Calculated properties

crystal	space group	case	method	volume per atom [Å3/atom]	observed
AsSeCl	P21/m, no. 11	-	rVV10	25.2	-
marcasite-type NiSe2	Pnnm	-	r²SCAN	18.7	NiSe2 (Pa-3): volume = 17.65 Å³/atom (diffraction)
VCrLi2O4	P2/m, no. 10	-	r2SCAN+U	8.8	-
YTlCl4	C2/c, no. 15	-	r2SCAN+rVV10	30.3	-
chalcopyrite ZnGeSb2	I-42d	-	r2SCANh	28.2	-
NbCaO3	R-3c, no. 167	-	GGA-PBEsol	12.2	-
NiCaF6	R-3, no. 148	+3.6% biaxial strain in the (11-20) plane	r²SCAN	13.1	-
Mg2TiPb	C2/m	-	OFR2	20.1	-
TiRuTe	F-43m	-	GGA-PBEsol	18.7	-
YAgIn5	P4/mmm	-	LDA	23.1	-
NiRb2Br2Cl4	I4/mmm, no. 139	-	r2SCAN+U+rVV10	26.4	-
Bi2Sr2O5	Pnma, no. 62	-	optB88-vdW	19.1	-
Ag3Co6Ru	P3m1, no. 156	+3.6% uniaxial strain along [1-100]	GGA-PBEsol	12.9	-
Pt7Cu	Fm-3m	+1% uniaxial strain along [111]	GFN1-xTB (tight binding)	16.8	unstrained Pt7Cu (Fm-3m): volume = 14.77 Å³/atom (diffraction)
Zn3Pt12Ni	P4/mmm, no. 123	-	r²SCAN	14.7	-
Tl3Sm2DyS6	C2/m	-	r2SCAN+rVV10	26.4	-
full-Heusler AlFe2Ta	-	at 16 GPa	LC-ωPBE	11.6	-
Hf3CrNi12	P4/mmm	-	r²SCAN	12.2	-
Co5PtAl2	Amm2	-	GGA-PBEsol	11.7	-
Cu6Pt2Mn	C2/m, no. 12	-	r²SCAN	12.7	-
Al3BAs4	Amm2, no. 38	-	r²SCAN	20.6	-
ZnLaSbO	P4/nmm, no. 129	-	r²SCAN	21.4	-
RhTa2Zr	P4mm, no. 99	-	r²SCAN	17.8	-
Pd3Sc2Mg	P4/mmm, no. 123	at 10 GPa	r2SCAN+SOC	16.0	-
Al3Ag3Ni	R3m, no. 160	-	PET-OMat-S (machine-learned potential)	16.0	-
ordered Sn0.5Si0.5Pb3	P3m1, no. 156	-	optB88-vdW	40.4	-
VMo2S4	C2/m	-	SevenNet-l3i5 (machine-learned potential)	16.3	volume = 16.03 Å³/atom (diffraction)
Hf0.1Ti0.9S3	P21/m, no. 11	random alloy	r2SCAN+rVV10	18.8	-
NiWTi2	Fm-3m, no. 225	+1% uniaxial strain along [001]	EAM (force field)	15.8	-
Rh2CoCr	Pmmm, no. 47	-	r²SCAN	13.1	-
PbTi3C2	P63/mmc, no. 194	-	r²SCAN	13.7	-
MgBa2P2	Cmc21, no. 36	-	r²SCAN	30.6	-